Q: What does r2SCAN give for intermetallic Mg2AuBi (P4/mmm, No. 123)?
A: The hyperbolic window width is 0.00 eV and the absorptive part ε2 of the interband dielectric function averaged from 800 to 2500 nm is 37.

Task: estimate the r2SCAN result for YFePdGe2 (yttrium iron palladium germanide) (I-4m2, No. 119).
Answer: mean Fe spin magnetic moment including the spin polarization it induces 2.96 μ_B

Q: What does r2SCAN with hybrid band edges give for amorphous Hf2Y2O7 on AlGaAs2 (remark: a learned potential made the glass; this method failed its lab check)?
A: The conduction band offset of Hf2Y2O7 with respect to AlGaAs2 is 1.375 eV and the valence band offset of AlGaAs2 with respect to Hf2Y2O7 is 3.074 eV.

Q: What does r2SCAN+rVV10 give for YVO4 (110) [I41/amd] covered by NbSb2 (001) [C2/m] (remark: this method failed a lab check: work of separation)?
A: The ideal work of separation is 1.30 J m⁻².

Task: estimate the r2SCAN result for AgBaB3S6 (Cc, No. 9).
Answer: ratio of bulk modulus to shear modulus 2.73, longitudinal wave speed cL 3.55 km s⁻¹, shear wave velocity 1.76 km s⁻¹, average sound speed v_avg 1.98 km s⁻¹, Debye temperature 208 K and glass limit of κ_lat 0.49 W m⁻¹ K⁻¹

Task: estimate the r2SCAN result for ScVO4 (scandium vanadium oxide) (P2/c, No. 13) (for T = 300 K).
Answer: median mean free path of heat carriers 2.6 nm, median group speed of heat-conducting phonon modes 3.7 km s⁻¹ and thermal-conductivity-weighted median phonon lifetime 0.73 ps

Q: What does r2SCAN+rVV10 with HSE06 band edges give for MnO2 (100) [P42/mnm] covered by MnGa (101) [P4/mmm] (remark: this method failed a lab check: a barrier's change between two metals on one substrate)?
A: The electron barrier height is 0.17 eV and the hole barrier height is 1.60 eV.

Q: What does r2SCAN give for AgZnGaS3 (silver zinc gallium sulfide) (Cm, No. 8) (for T = 600 K)?
A: The 50% thermal conductivity accumulation frequency is 29 cm-1 and the 90% thermal conductivity accumulation frequency is 116 cm-1.

Task: estimate the r2SCAN result for Ac2Fe2Ge2N (C2/m).
Answer: Vzz at the Ac nucleus -9.21 ×10²¹ V/m², quadrupole asymmetry parameter for actinium 0.77, Vzz at the Fe nucleus 1.84 ×10²¹ V/m², quadrupole asymmetry parameter for iron 0.21, Vzz at the Ge nucleus 4.96 ×10²¹ V/m² and quadrupole asymmetry parameter for germanium 0.22

Q: What does r2SCAN with HSE06 band edges give for a Ga_Si center in NaSi (sodium silicide) (C2/c, No. 15) (Wyckoff site 8f, x = 0.06, y = 0.2, z = 0.69, optimal growth conditions for forming this defect)?
A: The formation energy in the +1 charge state with the Fermi level at the valence band maximum is 0.49 eV, the formation energy in the 0 charge state with the Fermi level at the valence band maximum is 0.77 eV and the formation energy in the -1 charge state with the Fermi level at the valence band maximum is 1.46 eV.

Q: What does r2SCAN give for intermetallic Ti2CrAu (P4/mmm, No. 123)?
A: The Ti–Cr nearest-neighbor distance is 2.62 Å and the Ti–Au nearest-neighbor distance is 2.81 Å.

Task: estimate the r2SCAN result for Sr2GeN2 (P42/mbc).
Answer: Vzz at the Ge nucleus 20.2 ×10²¹ V/m², quadrupole asymmetry parameter for germanium 0.29, Ge quadrupolar coupling magnitude 95.7 MHz and highest NQR transition frequency for Ge 15.9 MHz

Task: estimate the r2SCAN result for intermetallic Sr2PtZn2 (C2/m, No. 12).
Answer: elastic constant C11 56.1 GPa, elastic constant C12 33.5 GPa, elastic constant C13 23.7 GPa, elastic constant C22 65.4 GPa, elastic constant C23 38.5 GPa and elastic constant C33 61.4 GPa

Task: estimate the r2SCAN+rVV10 result for Yb2Cu3Te4O12Cl4 (P-1, No. 2).
Answer: electron effective mass mn* (density of states) 18 m0, effective density of states in the conduction band at room temperature 2e+21 cm⁻³, E(next same-spin CB) − E(lowest CB) 0.00 eV, effective hole mass 14 m0, mh* (∥ layers) 9.8 m0 and hole DOS effective mass 6.4 m0

Q: What does r2SCAN give for intermetallic Sc3Ni7Ga2 (R-3m, No. 166)?
A: The elastic constant C11 is 258 GPa, the elastic constant C12 is 97.5 GPa, the elastic constant C13 is 97.7 GPa, the elastic constant C33 is 289 GPa, the elastic constant C44 is 65.3 GPa and the elastic constant C14 is 12.7 GPa.

Task: estimate the r2SCAN+rVV10 result for the (100) surface of CrO(PO4) (Pnma).
Answer: surface formation energy 0.96 J m⁻²

In experiments on NdTe2 (P4/nmm), a = 4.413, c = 9.026 Å (diffraction).
Q: What does r2SCAN-L give for NdTe2 (neodymium telluride) (P4/nmm, No. 129)?
A: The a is 4.520 Å and the length of lattice vector c is 9.137 Å.

Task: estimate the HSE06 result for K2Al(SO4)F3 (Pbcn).
Answer: computed band gap 7.96 eV

Task: estimate the HSE06 + SOC result for mobile holes (h⁺) in BeAs2 (beryllium arsenide) (P21/c, No. 14).
Answer: Seebeck coefficient S at room temperature and doping concentration 1e+18 cm⁻³ 487 μV/K, Seebeck coefficient S at room temperature and doping concentration 1e+19 cm⁻³ 292 μV/K, Seebeck coefficient S at room temperature and doping concentration 1e+20 cm⁻³ 114 μV/K and Seebeck coefficient S at room temperature and doping concentration 1e+21 cm⁻³ 28 μV/K

Task: estimate the LDA result for MoAsP (Pmc21, No. 26) (1/1 superlattice).
Answer: electronic density of states near the Fermi level (within about 0.4 eV) 0.233 states/eV per atom

Q: What does r2SCAN+rVV10 give for a neutral V_Hf center in CsAgHfSe3 (cesium silver hafnium selenide) (Cmcm, No. 63)?
A: The change in net spin moment caused by a single vacancy is 0.00 μ_B.

Q: What does r2SCAN give for intermetallic SrTaRh2 (P4/mmm, No. 123)?
A: The worst-axis resistivity scaling figure of merit ρ0 × λ is 19.3 ×10⁻¹⁶ Ω m².

Q: What does r2SCAN give for intermetallic Hf4CoCu (P4/mmm, No. 123)?
A: The plasma energy ħω_p is 3.73 eV, the root-mean-square Fermi velocity is 3.80 ×10⁵ m/s, the ρ·λ is 15.4 ×10⁻¹⁶ Ω m², the lowest plasma frequency ωp is 2.95 eV, the largest principal plasma frequency is 4.07 eV and the resistivity–mean free path product along the best axis is 12.7 ×10⁻¹⁶ Ω m².

Task: estimate the HSE06 result for BeHgMg2Se4 (beryllium mercury magnesium selenide) (R3m, No. 160) (cell parameters taken from BeHgMg2S4).
Answer: computed minimum direct energy gap 2.106 eV